Calculations on Ca3CdZnAs2Se2 (space group R3m, No. 160) with DD-RSH-CAM with spin-orbit coupling yield a calculated energy band gap of 1.85 eV.
When Pb0.8Sn0.2S (alloy, Pnma) is measured, the band gap is 1.22 eV (295 K, diffuse reflectance). With r2SCAN, we obtain for Pb4SnS5 (space group R-3m, No. 166) a calculated energy band gap of 0.41 eV.
Calculations on HfZr2C (space group Cmmm, No. 65) with LAK yield a calculated energy band gap of 0.00 eV.
Experiment gives Ga2Sn2S5 (orthorhombic) a band gap of 2.02 eV. Calculations on Ga2Sn2S5 (space group Pna21, No. 33) with HSE06, corrected for spin-orbit coupling yield a calculated energy band gap of 2.32 eV.
With r2SCAN, we obtain for SrC8 (space group P6/mmm, No. 191) a calculated energy band gap of 0.00 eV.
With DD-RSH-CAM with spin-orbit coupling, we obtain for Cu2MgSiSe4 (space group Pmn21) a calculated energy band gap of 2.75 eV.
In experiments on BaAl2O4 (P63), the band gap is 5.8 eV (approximate). With HSE06, we obtain for BaAl2O4 (space group P6322, No. 182) a calculated energy band gap of 5.61 eV.
Calculations on Ga4As2BiP (space group I-4, No. 82) ((110) in-plane biaxial strain of +1.6%) with TPSS yield a calculated energy band gap of 0.00 eV.
With TASK, we obtain for Cs2SrS2O8 (space group R-3m, No. 166) a calculated energy band gap of 8.77 eV.
Calculations on FeCoSi (space group Pnma, No. 62) ((010) in-plane biaxial strain of +2.4%) with HSE06 yield a calculated energy band gap of 0.00 eV.
Calculations on RbIrSe2 (space group R-3m, No. 166) with DD-r2SCANH with spin-orbit coupling yield a calculated energy band gap of 1.91 eV.
Calculations on C10H11FeN4O3S (space group P-1, No. 2) with HSE06 yield a calculated energy band gap of 3.39 eV.
Calculations on Pb2Fe2OS2F2 (space group I4/mmm, No. 139) with optB88-vdW yield a calculated energy band gap of 0.00 eV.
With HSE06, we obtain for RaMg2TeS2 (space group Immm, No. 71) (cell parameters taken from RaMg2SeS2) a calculated energy band gap of 2.16 eV.
Experiment gives unstrained ZnTiO3 (R-3) a band gap of 3.1 eV. Calculations on ilmenite-type ZnTiO3 (space group R-3, No. 148) (+2.25% uniaxial deformation along [0001]) with B3LYP yield a calculated energy band gap of 4.99 eV.
Calculations on Ni2Pt3 (space group P-1, No. 2) with HSE06 yield a calculated energy band gap of 0.00 eV.
With HSE06, we obtain for In2GaAsSb2 (space group P-4m2) (at 4 GPa) a calculated energy band gap of 0.56 eV.
Calculations on LuBrI2 (space group P21/m, No. 11) ((010) in-plane biaxial strain of -0.75%) with rVV10 yield a calculated energy band gap of 2.27 eV.
Calculations on Rb2TiWN4 (space group I-4, No. 82) with HSE06 yield a calculated energy band gap of 2.70 eV.
With r2SCAN, we obtain for Rb4Ba4TiNb2WO15(O2) (space group P1, No. 1) a calculated energy band gap of 3.64 eV.
With HSE06, we obtain for Sr2PdGe (space group R3m) a calculated energy band gap of 0.00 eV.
Calculations on C6H4AgN5 (space group P-1, No. 2) with HSE06 yield a calculated energy band gap of 4.01 eV.
Calculations on ordered Rb1.5Li0.5Se (space group Ibam, No. 72) with HSE06 yield a calculated energy band gap of 2.66 eV.
Calculations on InB3Sb2As2 (space group Amm2, No. 38) ((001) in-plane biaxial strain of -1.5%) with HSE06 yield a calculated energy band gap of 0.00 eV.